Calculated properties

When unstrained CuInO2 (3-layer polytype, R-3m) is measured, the highest zone-centre phonon is 678 cm⁻¹ (powder, Raman).
Task: estimate the PBEsol result for 3R-CuInO2 (under +3.6% shear between [0001] and [1-100]) (remark: without LO-TO splitting).
Answer: highest Γ-point phonon frequency 654 cm⁻¹

Task: estimate the r2SCAN result for W5RuIr6 (#71).
Answer: average volume of tungsten atoms by Bader partitioning 12.9 Å^3, average volume of ruthenium atoms by Bader partitioning 13.7 Å^3 and average volume of iridium atoms by Bader partitioning 16.4 Å^3

In the lab, ZnCl2 (I-42d) shows a density of 2.91 g/cm³ (α). In the lab, ZnCl2 (phase not stated) shows a cohesive energy of 789.14 kJ/mol (atomisation enthalpy at 298 K).
Task: estimate the r2SCAN+rVV10 result for alpha-ZnCl2.
Answer: energy above hull (E_hull) 0.0 meV/atom, cohesive energy per atom 2.86 eV atom⁻¹ and mass per unit volume 3.14 g/cm^3

Q: What does optB88-vdW give for C2H6Zn (#14)?
A: The calculated E_g is 4.22 eV.

Measurements on S (Fddd) at ambient pressure find a band gap of 2.65 eV (direct).
Task: estimate the HSE06+D3 result for cyclohexasulfur (S) (at p = 2 GPa).
Answer: calculated E_g 3.10 eV

Q: What does r2SCAN give for Ti6CoP2 (#189)?
A: The modulus of rigidity is 93.5 GPa, the Young's modulus E is 234 GPa, the Poisson's ratio σ is 0.25, the mass per unit volume is 5.14 g/cm^3, the bulk modulus −V(∂P/∂V) is 156 GPa and the A_U is 0.14.

Q: What does r2SCAN give for HfPdIn (#190) (remark: metallic, and in good metals electrons carry most of the heat)?
A: The B/G is 2.19, the longitudinal speed of sound is 4.43 km s⁻¹, the shear-wave speed c_s is 2.36 km s⁻¹, the average acoustic velocity is 2.64 km s⁻¹, the Debye temp. is 294 K and the minimum phonon thermal conductivity is 0.71 W/m·K.

Q: What does r2SCAN give for MgZn4O5 (P3m1)?
A: The max. polar LO freq. is 648 cm⁻¹.

Q: What does r2SCAN give for Y9Al3O2 (P-3m1)?
A: The average QTAIM charge of Y is 1.17 e, the average QTAIM charge of Al is -2.26 e and the average QTAIM charge of O is -1.61 e.

Q: What does HSE06 + SOC give for the Al0.1875Ga0.8125N–AlN heterointerface, strained to In0.125Al0.875N (0001)?
A: The electron barrier from Al0.1875Ga0.8125N into AlN is 1.16 eV, the calculated band gap of Al0.1875Ga0.8125N is 3.62 eV and the calculated band gap of AlN is 5.25 eV.

Task: estimate the r2SCAN+rVV10 result for C11H15ClN4 (#4).
Answer: energy above hull (E_hull) 210 meV/atom, cohesive energy per atom 4.62 eV atom⁻¹ and mass per unit volume 1.35 g/cm^3

Q: What does r2SCAN give for Ba2PdZn6Al (#166)?
A: The optical dielectric constant (real part, 633 nm) is -6.8 and the imaginary dielectric function ε_2(633 nm) is 17.